Simulation summary

r2SCAN gives GaAlAsP (space group R3m) a calculated band gap of 1.62 eV.
HSE06 predicts that Ba4TeO3 (space group Pm-3m) has a calculated band gap of 2.73 eV.
HSE06 predicts that C12H13Br2OP (space group Cc) has a calculated band gap of 4.53 eV.
r2SCAN predicts that Nb10C7 (space group C2/m) has a calculated band gap of 0.00 eV.
HSE06 gives In2GaAl2As5 (space group Imm2) a calculated band gap of 1.37 eV.
r2SCAN gives Y3Pd4In7 (space group C2/m) a calculated band gap of 0.00 eV.
Experiment gives LaBiFe2O6 (orthorhombic perovskite, Pnma) a band gap of 2.17 eV (ceramic, UV-Vis-NIR diffuse reflectance). PBEsol+DMFT gives LaBiFe2O6 (space group R32) a calculated band gap of 1.73 eV.
Experimentally, SbAgSe2 (Fm-3m) has a band gap of 0.58 eV (298 K). HSE06 predicts that SbAgSe2 (space group R-3m) has a calculated band gap of 0.25 eV.
r2SCAN gives Y4Ir2Au (space group R-3m) a calculated band gap of 0.00 eV.
OFR2 gives Ti3CoPt2Si3 (space group P3m1) (+2% biaxial strain in the (0001) plane) a calculated band gap of 0.00 eV.
r2SCAN gives Cd31FeO16Te16 (space group C2) a calculated band gap of 0.00 eV.
HSE06 predicts that TaSi2C3 (space group P63mc) has a calculated band gap of 0.00 eV.